marcasite-type RuAs2 (space group Pnnm), on the r2SCAN structure | DFT-HSE06 | computed minimum vertical gap between the valence and conduction bands: 1.56 eV
orthorhombic In2Sr3P4 (space group Pnnm), In on the P site, site 4g at 0.25 0.83 0, in the growth that favours it most | r²SCAN+rVV10 with HSE06 band edges | formation energy for E_F in the middle of the band gap: 1.87 eV
IrSi2 (space group Fm-3m) | rSCAN | volume per atom: 15 Å3/atom
monoclinic Rh6Os3Nb2Ta (space group C2/m) | DFT-r2SCAN | ρ: 14.76 g/cm3 | average nearest-neighbor distance: 2.727 Å | unit-cell parameter a: 9.545 Å | b-axis lattice constant: 5.458 Å | length of lattice vector c: 6.718 Å | angle between the a and c axes of the conventional cell: 90.79 degrees
Sc2TiN3 (space group Immm) | DFT-HSE06 | DOS within ~0.2 eV of E_F: 0.189 states/eV per atom
Al0.375In0.625As–InP heterointerface (substrate: In0.4375Ga0.5625As(001)) | HSE06 with spin–orbit coupling | CBM of InP relative to Al0.375In0.625As: -0.057 eV | VBM of Al0.375In0.625As relative to InP: 0.290 eV | computed band gap E_g of Al0.375In0.625As: 1.163 eV | computed band gap E_g of InP: 1.396 eV
cubic Ru4LaP12 (space group Im-3) | AM05 | G (polycrystalline average): 106 GPa | isotropic Young's modulus: 266 GPa | aggregate Poisson's ratio: 0.256 | C11: 319 GPa | C12: 112 GPa | C13: 112 GPa
orthorhombic MoTiSi2 (space group Immm) | MACE-MPA-0 (machine-learned potential) | lowest zone-center optical phonon frequency (negative if imaginary): 44.12 cm-1
orthorhombic Ag2SiO3 (space group P212121) | DFT-r2SCAN (remark: the crystal is unstable) | −ΔE_rxn with solid Ni: 2.57 eV per Ni atom
rhombohedral Co2Mn5 (space group R-3m) | DFT-r2SCAN | shear elastic modulus: 55 GPa
CaCu2O3 (space group Pmmn), +0.5% biaxial strain in the (001) plane | DFT-r2SCAN | DOS within ~0.4 eV of E_F: 0.281 states/eV per atom | strain energy per atom: 0.396 meV/atom | direction-averaged in-plane stress σ_ip (positive for tension): 0.975 GPa
orthorhombic VHfAs (space group Pnma) | DFT-r2SCAN | inverse volume compressibility: 137 GPa
TlVF8 (space group Amm2), +2% uniaxial strain along [001] | G0W0+BSE | binding energy E_b of the lowest-energy direct exciton: 2.395 eV | photon energy of the first optically allowed exciton resonance: 3.586 eV
rhombohedral TcLa7Br12 (space group R-3) | r²SCAN+rVV10 shifted to the HSE06 gap | refractive index perpendicular to the c axis at 589 nm: 2.53 | RI at 589 nm (along c): 2.32
tetragonal PtPd4MnAs (space group P4/mmm) | DFT-r2SCAN (remark: metallic, and in good metals electrons carry most of the heat) | K/μ: 2.61 | longitudinal wave speed c_L: 4.74 km s⁻¹ | transverse sound velocity: 2.39 km s⁻¹ | average sound velocity: 2.68 km s⁻¹ | characteristic Debye temperature Θ: 319 K | κ_ph,min: 0.85 W/(m K)
Sr3VN3 (space group Cmcm), at 300 K | DFT-r2SCAN | a-axis κ_ph within one 100 nm crystallite: 2.1 W/(m K) | intragrain lattice thermal conductivity along b for a grain size of 100 nm: 2.3 W/(m K) | lattice thermal conductivity along the c axis within a single 100 nm grain: 2.8 W/(m K)
hexagonal Fe2Mg (space group P63/mmc) | DFT-r2SCAN | d ln μ/d ln V of the magnetic moment μ: 0.66 | inverse volume compressibility: 94.3 GPa
film of TiSi2(010) (Cmcm) on MgTe2(100) | r²SCAN+rVV10 | closest atomic contact across the interface: 2.61 Å | interface dipole Δ: -0.18 eV
rhombohedral Lu2C3N6 (space group R-3c) | DFT-PBEsol | volume per atom: 15 Å3/atom [experiment: volume = 15.13 Å³/atom (293 K, diffraction)]
tetragonal Al2CuIr (space group P4/mmm) | GAM | lowest zone-center optical phonon frequency (negative if imaginary): 139.7 cm-1
orthorhombic NiCoAs (space group Amm2), double counting: fixed, bands: r2scan, kelvin: 600 | r²SCAN+DMFT at 600 K with a fixed double counting | magnetic-ion contribution to the states at the poorer edge of the DMFT gap (0 if there is no gap or a wide band sets it): 0.00 %
triclinic Zr2ON2 (space group P1) | DFT-HSE06 | computed bandgap energy: 2.8 eV
monoclinic C7H4F2Se (space group P21/m), at 0.5 GPa | HSE06+D3 | computed bandgap energy: 2.0 eV
tetragonal ScGaCu2Te4 (space group I-4) | DD-RSH-CAM+SOC | computed smallest valence-to-conduction band gap at the same k-point: 1.814 eV
BaSr5Ga4 (space group C2/m) | DFT-r2SCAN | number of 5p electrons per barium atom in filled states: 5.9 | occupied Ba 5p band center relative to the Fermi level: -13.99 eV | number of 4s electrons per gallium atom in filled states: 1.7 | occupied Ga 4s band center relative to the Fermi level: -5.70 eV | number of 4p electrons per gallium atom in filled states: 3.0 | occupied Ga 4p band center relative to the Fermi level: -1.10 eV
monoclinic LuAc3O6 (space group Cm) | DFT-HSE06 | B_0: 78 GPa
monoclinic Ni2Hf3Si4 (space group C2/m), (1 1 0) face, 10.7 Å film | DFT-r2SCAN | DOS within ~0.2 eV of E_F: 0.341 states/eV per atom
Li4Dy3BiS8 (space group R-3m) | DFT-HSE06 (remark: 4f levels left out) | computed E_g^SOC: 2.63 eV
Hg3ZnSTe3 (space group R3m) | DFT-PBEsol (remark: without LO-TO splitting) | top zone-centre optical mode: 269 cm-1
Sc2CoAl4Ge2 (space group I4/mmm), -3.6% biaxial strain in the (100) plane, other dimensions held | PET-OMat-S (machine-learned potential) | strain energy per atom: 35.93 meV/atom | direction-averaged in-plane stress σ_ip (positive for tension): -10.22 GPa
K4ScPu3O8 (space group R-3m) | DFT-r2SCAN | volume per atom: 16 Å3/atom
hexagonal Ni2La2GeAs (space group P-6m2) | DFT-r2SCAN | ω_p: 2.9 eV | r.m.s. band velocity at the Fermi level: 0.38 ×10⁶ m/s | total DOS at the Fermi level (both spins): 0.45 per eV per atom | electron-phonon coupling strength: 0.32 | electron–phonon transport coupling constant λ_tr: 0.33 | median phonon energy weighted by α_tr²F(ω)/ω: 14 meV